At the r2SCAN+rVV10 level, GaCl2F in #71 shows a cell volume per atom of 19 A^3/atom.
According to r2SCAN+U, a neutral V_P center in Cr2(PO4)(P2O7) in #15 (in the phosphorus-rich limit, 4e position at fractional coordinates 0, 0.04, 0.25) has a defect formation energy without geometry optimisation of 13.72 eV and a change in net magnetic moment of -3 μ_B.
According to PBEsol+DMFT, Sr2CrNbO6 in #12 (+3% axial strain along [010] at fixed cross-section) (remark: not the ground state) has a largest long-lived d-shell local moment in the paramagnetic state of 2.895 μ_B and a maximum instantaneous local moment of a d shell of 3.051 μ_B.
According to r2SCAN, BaAu2Al2 in C2/c has a plasma frequency ωp of 3.16 eV, an rms band velocity at the Fermi level of 5.06 ×10⁵ m/s, a product of electrical resistivity ρ and carrier mean free path λ of 27.7 ×10⁻¹⁶ Ω m², a lowest plasma frequency ωp of 2.76 eV, an ωp,max of 3.65 eV and a ρ × λ (best axis) of 22.1 ×10⁻¹⁶ Ω m².
At the r2SCAN+rVV10 level, a self-trapped hole in AgInTeSe in Cc (remark: no self-trapped carrier was found) shows an energy gain upon self-trapping of 0.00 eV.
At the r2SCAN level, FrNp2O6 in #2 shows a minimum neptunium–oxygen bond distance d_min of 1.93 angstrom and a minimum francium–oxygen bond distance d_min of 3.44 angstrom.
At the r2SCAN+rVV10 level, K2IrBr4Cl2 in #12 shows a mean Bader charge on potassium atoms of 0.86 e, a mean Bader charge on iridium atoms of 0.98 e, a mean Bader charge on bromine atoms of -0.43 e and a mean Bader charge on chlorine atoms of -0.50 e.
At the MS-PBEl level, MgZn4O5 in #119 shows a cell volume per atom of 12 A^3/atom.
At the B3LYP level, Cd2Mg6S5Te3 in P3m1 (+0.5% biaxial strain in the (0001) plane) shows a computed energy gap of 1.8 eV.
At the r2SCAN level, Y4InSi in #11 shows a minimum yttrium–silicon bond distance d_min of 2.86 angstrom and a minimum yttrium–indium bond distance d_min of 3.10 angstrom.
At the r2SCAN+rVV10 level, Ca2As2Te in #139 shows a magnitude of e²qQ/h at the As site of 256 MHz, a highest-frequency As NQR line of 128 MHz, a Vzz at the Te nucleus of 4.24 ×10²¹ V/m² and a ηQ(Te) of 0.00.
According to r2SCAN, amorphous B35Co25Fe40 (remark: a learned potential made the glass; this method failed its lab check) has a phononic thermal conductivity kph at 300 K of 0.85 W m⁻¹ K⁻¹.
At the r2SCAN level, ThZrTiO6 in #8 (+0.8% uniaxial strain parallel to [100]) shows a computed Eg^dir of 3.803 eV.
According to r2SCAN+rVV10, Rb4Cd3Br10 in #139 has an n-type DOS effective mass of 0.43 m₀, an effective density of states at the conduction band edge at 300 K of 7.1e+18 cm^-3, an energy separation to the next conduction band of 0.83 eV, a hole mass of 2.5 m₀, a density-of-states mass md* for holes of 4.2 m₀ and a VB effective density of states at 300 K of 2.1e+20 cm^-3.
At the r2SCAN level, Ag2NiGeS4 in #1 shows a minimum germanium–sulfur bond distance d_min of 2.24 angstrom, a minimum nickel–sulfur bond distance d_min of 2.25 angstrom and a minimum silver–sulfur bond distance d_min of 2.53 angstrom.
According to HSE06, the (010) surface of ScNbIr2Sb2 in Pmn21 (ending in ScSb over Ir, from the bulk band edges) has a surface EA of 3.0 eV.
According to vdW-DF2, LuCu2O4 in #88 has a magnetic moment per atom of 0.0 μ_B/atom.
According to r2SCAN, Ti2V4Zn3N3 in #15 has a Vzz at the Ti nucleus of 2.05 ×10²¹ V/m², a ηQ(Ti) of 0.23, a magnitude of e²qQ/h at the Ti site of 12.2 MHz and a highest-frequency Ti NQR line of 2.61 MHz.
At the r2SCAN+rVV10 level, MgAgBi in #216 shows a DOS at the Fermi level (SOC included) of 0.16 per eV per atom.
At the N12 level, KTlCu2Cl4 in #23 (remark: doubtful: it includes the strain energy of another functional's geometry) shows an E_f of -0.9 eV/atom.
When Zr3N4 (Pnma) is measured, the band gap is 1.8 eV (optical absorption). When Zr3N4 (cubic Th3P4 type, I-43d) is measured, the band gap is 1.6 eV (direct; spectroscopy combined with theory, soft X-ray spectroscopy). According to HSE06, Zr3N4 in Pnma has a computed minimum direct band gap of 1.98 eV and a computed Eg^SOC of 1.98 eV.
At the PBEsol level, Ir4NbV3 in #139 shows a lowest zone-center optical phonon frequency (negative if imaginary) of 78.04 1/cm.
According to r2SCAN, a C_i center in amorphous Al0.25Hf0.125O0.625 (arithmetic mean over sites) (remark: the same calculation in HSE06 failed its lab check; a learned potential made the glass) has an E(−2/−3) - E_VBM of 3.65 eV, an E(−3/−4) - E_VBM of 2.92 eV, an E(+4/+2) - E_VBM of 1.57 eV, an E(+2/0) - E_VBM of 2.73 eV, an E(+1/−1) - E_VBM of 2.71 eV and an E(0/−2) - E_VBM of 2.84 eV.
At the r2SCAN+rVV10 level, Cs2Hf(BO3)2 in #166 shows an average electron effective mass of 0.88 m₀.
According to PBEsol, Sc4AlC2Pb in #187 has a lowest zone-center optical phonon frequency (negative if imaginary) of 56.45 1/cm.
According to r2SCAN, Ba5In2Hf2O11F2 in I4/mmm has a theoretical density of 7.14 g cm⁻³ and an atomisation energy per atom of 5.94 eV/atom.
According to HSE06, the (11-1) Na2Mn(SO4)2 surface in #15 (outermost layer Na, subsurface O, O and SO2, from the bulk band edges) has a valence band maximum below the vacuum level of 6.6 eV.
At the r2SCAN+rVV10 level, the (11-21) Pt3InAs surface in #187 shows a γ_surf of 0.9 J/m^2.
At the r2SCAN level, CaLaAl3O7 in #4 shows a dominant Raman mode frequency of 596 1/cm, an area percentage of the strongest Raman peak of 10, a scattering efficiency of the strongest Raman line of 12 ×10⁻⁹ per cm per sr, a total Raman efficiency S_tot of 120 ×10⁻⁹ per cm per sr and an average electronic contribution to the dielectric constant of 3.13.
According to r2SCAN, RhPtSi in F-43m has a shear modulus of 85.4 GPa, a Young's modulus (Y) of 228 GPa, a Poisson's ratio of 0.34, a theoretical density of 12.2 g cm⁻³, a B of 233 GPa and an AU of 1.3.
At the r2SCAN level, Al2CTe in #122 shows a maximum Pockels coefficient r_max of 0.82 pm/V, a largest product of the cubed refractive index and the Pockels coefficient of 19.9 pm/V and a max. EO figure of merit n³r/εr (εr parallel to the field) of 1.68 pm/V.
According to r2SCAN, Ti2Ta2Rh in I4/mmm has a density of electronic states at εF of 0.98 per eV per atom.